DFT results

When monoclinic Hf2 Lu2 O7 in C2/m, no. 12 is calculated with r2SCAN, the electron Frohlich coupling is 1.83, the electron polaron binding is 127 meV, the electron polaron mass is 0.66 m_e, the hole Frohlich coupling is 3.97, the hole polaron binding is 282 meV and the hole polaron mass is 6.5 m_e.
We ran r2SCAN shifted to the HSE06 gap on triclinic Ac1 H2 Np1 O6 in P-1, no. 2 and found that its refractive index at 589 nm (at 55° from c) is 1.83, its refractive index at 589 nm (at 27° from a) is 2.06 and its refractive index at 589 nm (another way at 55° from c) is 2.10.
When Cr2AlC MAX phase (0001) in P63/mmc, no. 194 is calculated with r2SCAN (remark: on the Cr side of (0001), next to Cr), the barrier to splitting adsorbed H2O in r2SCAN is 0.44 eV, the transition-state energy for splitting H2O in r2SCAN is -0.501 eV and the energy of H2O's fragments side by side in r2SCAN is -2.52 eV.
We ran PBEsol on tetragonal Pt1 Ti8 in I4/mmm, no. 139 and found that its density of states within about 0.2 eV of the Fermi level is 1.671 states/eV per atom.
When orthorhombic Ca1 Cu1 S2 Te1 Y1 in Cmcm, no. 63 (at 600 K) is calculated with r2SCAN, the lattice thermal conductivity within one 100 nm grain (a) is 1.6 W/(m K), the lattice thermal conductivity within one 100 nm grain (b) is 0.67 W/(m K) and the lattice thermal conductivity within one 100 nm grain (c) is 1.4 W/(m K).
When ZrNiAl-type GdPdAl is calculated with r2SCAN, the interband ε2 (0.5 eV) is 74, the interband ε2 (0.75 eV) is 54, the interband ε2 (1 eV) is 33, the interband ε2 (1.25 eV) is 23, the interband ε2 (1.5 eV) is 19 and the interband ε2 (2 eV) is 15.
When monoclinic ordered ZrS1.5Se0.5 in Pm, no. 6 is calculated with LDA, the computed band gap is 0.57 eV.
When monoclinic Bi4 I2 O5 in P21/c, no. 14 is calculated with r2SCAN+rVV10, the volume is 24.3 Å³/atom. Experiment gives Bi4 I2 O5 (P21) a volume of 21.48 Å³/atom (diffraction).
When C13H16N4O2 in P21212 is calculated with r2SCAN+rVV10 shifted to the HSE06 gap, the onset of direct absorption at 1 per μm is 4.96 eV, the computed onset above band gap is 0.01 eV, the onset of direct absorption at 10 per μm is 5.62 eV, the direct absorption at 589 nm is 0.00 per μm and the efficiency of an ideal solar cell 0.5 μm thick by direct absorption is 0.0 %.
When monoclinic C2 Hf1 Zr2 in C2/c, no. 15 is calculated with r2SCAN, the elastic constant (C11) is 366 GPa, the elastic constant (C12) is 75.7 GPa, the elastic constant (C13) is 104 GPa, the elastic constant (C22) is 300 GPa, the elastic constant (C23) is 79.3 GPa and the elastic constant (C33) is 360 GPa.
We ran r2SCAN on tetragonal Al4 Rh5 V1 in P4/mmm, no. 123 and found that its states at the Fermi level is 0.36 per eV per atom.
We ran r2SCAN on C15 TiCo2 in Fd-3m and found that its Curie temperature is 875 K, its mean field temperature is 1230 K, its Curie Weiss temperature is 1230 K and its magnon bandwidth is 881 meV.
We ran r2SCAN on orthorhombic As1 O4 Rb3 in Pnma, no. 62 and found that its vibrational free energy (50 K) is 49 meV/atom, its vibrational free energy (100 K) is 44 meV/atom, its vibrational free energy (200 K) is 24 meV/atom, its vibrational free energy (298 K) is -6 meV/atom, its vibrational free energy (600 K) is -134 meV/atom and its vibrational free energy (1000 K) is -361 meV/atom.
When BaAg2 in P6/mmm is calculated with HSE06, the elastic constant C13 is 18.79 GPa, the elastic constant C33 is 36.28 GPa, the elastic constant C44 is 16.29 GPa, the Poisson's ratio (Hill average) is 0.295, the longitudinal speed of sound in a polycrystal is 2.833 km/s and the transverse speed of sound in a polycrystal is 1.527 km/s.
When rhombohedral As1 Cd1 I1 Sr1 in R-3m, no. 166 (on the lattice of SrZnAsI) is calculated with PET-OMat-S+D3(BJ) (machine-learned potential), the lowest optical phonon at the zone centre (negative if imaginary) is 30.62 cm⁻¹.
We ran r2SCAN+rVV10 on hexagonal Ag1 I1 in P63mc, no. 186 and found that its mean Bader basin volume (Ag) is 21.6 Å³ and its mean Bader basin volume (I) is 41.8 Å³.
We ran r2SCAN on tetragonal Ba1 Ni1 Rh1 Sb2 in I-4m2, no. 119 and found that its quadrupole coupling size (Sb) is 210 MHz and its highest NQR line (Sb) is 62.6 MHz.
When tetragonal Co3 Ni1 Ru3 in I4mm, no. 107 is calculated with r2SCAN (remark: doubtful), the energy of formation is 0.16 eV/atom.
When orthorhombic Li1 Pa1 Se4 U1 in Imma, no. 74 is calculated with r2SCAN+rVV10, the energy of formation is -1.53 eV/atom.
When tetragonal Al4 Au1 Fe3 in P4/mmm, no. 123 is calculated with r2SCAN, the magnetisation is 0.21 T and the spin polarisation at Fermi level is -57 %.
When CaSeO4 in I41/a (on the lattice of CaMoO4) is calculated with LDA, the mean electron mass is 0.56 m_e.
When Hf3Ti6CN2 in C2/m is calculated with PBEsol, the bulk modulus is 150 GPa.
We ran r2SCAN+rVV10 on a-Sn0.76Zn0.24O1.76 (remark: a learned potential made the glass; this method failed its lab check; its conductivities tend to be low) and found that its Allen-Feldman thermal conductivity (100 K) is 0.441 W/(m K), its Allen-Feldman thermal conductivity (150 K) is 0.589 W/(m K), its Allen-Feldman thermal conductivity (200 K) is 0.692 W/(m K), its Allen-Feldman thermal conductivity (250 K) is 0.764 W/(m K), its Allen-Feldman thermal conductivity (400 K) is 0.876 W/(m K) and its Allen-Feldman thermal conductivity (500 K) is 0.909 W/(m K).
When triclinic S1 Se1 (001) in P1, no. 1 (terminated by a half-occupied layer of Se, with S, S, Se and Se beneath, from the bulk band edges) is calculated with r2SCAN+rVV10, the surface ionization energy is 5.33 eV.
We ran HSE06 on orthorhombic Ge3 Y1 in Cmcm, no. 63 (+2% biaxial strain in the (100) plane, other dimensions held) and found that its computed band gap is 0.00 eV.
We ran r2SCAN+rVV10 on orthorhombic Ba1 Ge1 Se4 Zn1 in Ama2, no. 40 and found that its field gradient Vzz (Ba) is 5.58 ×10²¹ V/m², its field gradient's asymmetry (Ba) is 0.39, its quadrupole coupling size (Ba) is 31.8 MHz, its highest NQR line (Ba) is 16.3 MHz, its field gradient Vzz (Zn) is -1.58 ×10²¹ V/m² and its field gradient's asymmetry (Zn) is 0.38.
We ran r2SCAN+rVV10 on tetragonal Au2 Ba1 Sb1 Sn1 in I-4m2, no. 119 and found that its reflectance (450 nm) is 41 %, its reflectance (550 nm) is 49 %, its reflectance (633 nm) is 65 % and its reflectance (650 nm) is 66 %.
When Al4InP4Sb in I-4 is calculated with SCAN (remark: doubtful: it includes the strain energy of another functional's geometry), the energy of mixing from In5P4Sb and Al5P4Sb in the I-4 structure is 4.448 meV/atom.
We ran r2SCAN on tetragonal Co1 Sb4 Sn1 Ti10 in I422, no. 97 and found that its energy of formation is -0.51 eV/atom.
When fcc Co(100) on an AlN(10-10) substrate is calculated with r2SCAN+rVV10 with HSE06 band edges (remark: this method failed a lab check: a barrier's change between two metals on one substrate), the electron barrier is 2.91 eV and the hole barrier is 2.74 eV.
When tetragonal ordered AlAs0.5P0.5 in I-42d, no. 122 is calculated with r2SCAN, the elastic constant (C11) is 127 GPa, the elastic constant (C12) is 61.3 GPa, the elastic constant (C13) is 61.5 GPa, the elastic constant (C33) is 127 GPa, the elastic constant (C44) is 62.6 GPa and the elastic constant (C66) is 62.4 GPa.
We ran PBEsol on orthorhombic Al5 Fe1 V2 in Cmmm, no. 65 (at 5 GPa) and found that its volume is 13.7 Å³/atom.